DFT results

r²SCAN predicts that tetragonal LaNiRhGaAs (space group #129) has a magnitude of the Ni quadrupole coupling constant of 6.27 MHz, a Ni NQR frequency ν$_{NQR}$ (highest line) of 3.13 MHz, a V$_{zz}$ at the Rh nucleus of -3.12 ×10²¹ V/m², a Rh quadrupolar asymmetry parameter η$_{Q}$ of 0.00, a V$_{zz}$ at the Ga nucleus of -1.18 ×10²¹ V/m² and a Ga quadrupolar asymmetry parameter η$_{Q}$ of 0.00.
optPBE-vdW predicts that tetragonal MgBeGe$_{2}$As$_{4}$ (space group #82) has a m$_{e}$* of 0.20 m0.
r²SCAN predicts that rhombohedral Na$_{4}$RuH$_{6}$ (space group #167) has a strongest IR peak position of 1286 cm^-1, an absolute infrared intensity of the most intense band of 3841 km/mol, a sum of infrared (IR) band intensities of 10647 km/mol and a highest LO frequency of the IR-active modes of 1441 cm^-1.
HSE gives Fe11O12 (space group P-1) an ε$_{inf}$ of 5.72, an optical refractive index of 2.39, a birefringence δ of 0.244, a below-gap reflectance of 0.168 and an electronic dipole polarizability of 34.7 Å³ per formula unit.
r²SCAN+rVV10 predicts that the 1L-MoSSe (Se side down)/NbSe$_{2}$ interface has a work per unit area to rigidly separate the interface of 0.310 J/m^2, a vertical distance between the monolayer and the surface of 3.42 Å, a contact work function of 5.76 eV and a change in vacuum level upon adsorption of the 2D material of 0.359 eV.
r²SCAN gives triclinic Bi$_{2}$O$_{2}$(SO$_{3}$) (space group #1) a maximum squared thickness-shear coupling factor of 25.7 %, a maximum e$_{31}$,f of a clamped film of 1.67 C m⁻² and a largest energy harvesting figure of merit e$_{31}$,f²/ε of 8.8 GPa.
HSE gives zircon-type scandium phosphate a calculated VBM–CBM gap of 6.69 eV. Experimentally, it has an optical gap of 7.5 eV (powder, exciton peak in VUV luminescence excitation spectrum).
r²SCAN+rVV10 with HSE06 band edges gives Im-3m Cr(100) on Pn-3m SiC2N4(100) (remark: this method failed a lab check: a barrier's change between two metals on one substrate) an electron injection barrier of 2.76 eV and a hole injection barrier of 2.80 eV.
r²SCAN predicts that Ba3Au2Zn2P4 (space group P-3m1) has a calculated band gap including spin-orbit coupling of 0.00 eV.
r²SCAN gives tetragonal YCu$_{4}$In$_{6}$ (space group #121) a stiffness matrix element C$_{11}$ of 140 GPa, a stiffness matrix element C$_{12}$ of 41.6 GPa, a stiffness matrix element C$_{13}$ of 48.2 GPa, a stiffness matrix element C$_{33}$ of 154 GPa, a stiffness matrix element C$_{44}$ of 25.6 GPa and a stiffness matrix element C$_{66}$ of 30.9 GPa.
GGA-PBEsol gives tetragonal La$_{2}$MnAlO$_{6}$ (space group #123) (remark: doubtful) a bulk modulus K of 201 GPa.
r²SCAN gives orthorhombic Li$_{2}$In (space group #63) an unscreened Drude plasma energy of 5.43 eV, a lowest bare plasma energy over all polarisations of 4.47 eV, a lowest plasmon frequency of 11.07 eV, a solar absorptance of an opaque sample of 43 %, a visible light transmittance of a 10 nm film of 32 % and a spectral width of the hyperbolic regime of 0.00 eV.
r²SCAN gives the (100) surface of Cu2In2Sb (space group C2/m) (17.2 Å film) an E$_{vac}$ − E$_{F}$ of 4.13 eV.
r²SCAN with HSE06 band edges gives O vacancy in fergusonite YNbO4 (space group C2/c) (site 8f at 0.25 0.47 0.2, in the growth that favours it most) (remark: further charges may be stable) a defect formation energy ΔH$_{D}$,q (q = +2, E$_{F}$ = E$_{V}$) of -5.48 eV, a defect formation energy ΔH$_{D}$,q (q = +1, E$_{F}$ = E$_{V}$) of -2.20 eV, a defect formation energy ΔH$_{D}$,q (q = 0, E$_{F}$ = E$_{V}$) of 1.64 eV and a defect formation energy ΔH$_{D}$,q (q = -1, E$_{F}$ = E$_{V}$) of 6.30 eV.
r²SCAN+rVV10 predicts that FrEuMnSe3 (space group Cmcm) has a V$_{zz}$ at the Mn nucleus of -3.97 ×10²¹ V/m², a Mn quadrupolar asymmetry parameter η$_{Q}$ of 0.16, a magnitude of the Mn quadrupole coupling constant of 31.7 MHz and a Mn NQR frequency ν$_{NQR}$ (highest line) of 9.45 MHz.
HSE06 (on a learned potential's structures, which DFT didn't relax again where its forces were small, with any size correction from that potential's own relaxations, and in HSE06's lattice) predicts that trigonal Ga$_{4}$Al$_{2}$O$_{9}$ (space group #165) has a copper interstitial migration energy along the most favorable pathway (HSE06) of 1.25 eV.